Calculated properties

Task: estimate the r2SCAN result for Co6RhPd (Fm-3m, No. 225).
Answer: density 9.77 g/cm³, cohesive energy 4.71 eV/atom and states at Fermi level 0.69 per eV per atom

Q: What does r²SCAN+rVV10 give for NiSc7Br12 (R-3, No. 148)?
A: The bulk modulus is 32 GPa.

Task: estimate the r2SCAN result for Ni2HfSb (P63/mmc).
Answer: superconducting gap 0.13 meV, gap spread 72 %, London penetration depth 71 nm, coherence length 350 nm, Sommerfeld coefficient with phonon enhancement 9.8 mJ/(K² mol of formula units) and states of both spins at Fermi level 0.70 per eV per atom

Task: estimate the HSE06 result for Cs3Ru2OCl10 (I4/mmm, No. 139).
Answer: theoretical band gap 0.81 eV

Q: What does r2SCAN give for BaAg2SnS4 (I222, No. 23)?
A: The gap slope with pressure is -62.1 meV/GPa, the theoretical gap slope with log volume is 2.21 eV, the theoretical least direct gap slope with log volume is 2.00 eV and the hydrostatic bulk modulus is 35.5 GPa.

As measured, CO2 (Pa-3) at ambient pressure has a volume of 14.82 Å³/atom (150 K, diffraction).
Task: estimate the HSE06+D3 result for CO2 (Pnma, No. 62) (at 1 GPa).
Answer: volume 13.8 Å³/atom

Task: estimate the r²SCAN+rVV10 result for defect chalcopyrite ZnGa2Te4 (I-4, No. 82) (at 600 K).
Answer: lattice thermal conductivity 2.6 W/(m K), isotopically pure lattice thermal conductivity 2.7 W/(m K), lattice thermal conductivity in 100 nm grains 1.8 W/(m K), lattice thermal diffusivity 1.9 mm²/s, isochoric heat capacity 1.36 MJ/(m³ K) and heat capacity weighted anharmonic linewidth percent of frequency 2.2

Task: estimate the r2SCAN result for La4RhAl (F-43m, No. 216).
Answer: density 6.47 g/cm³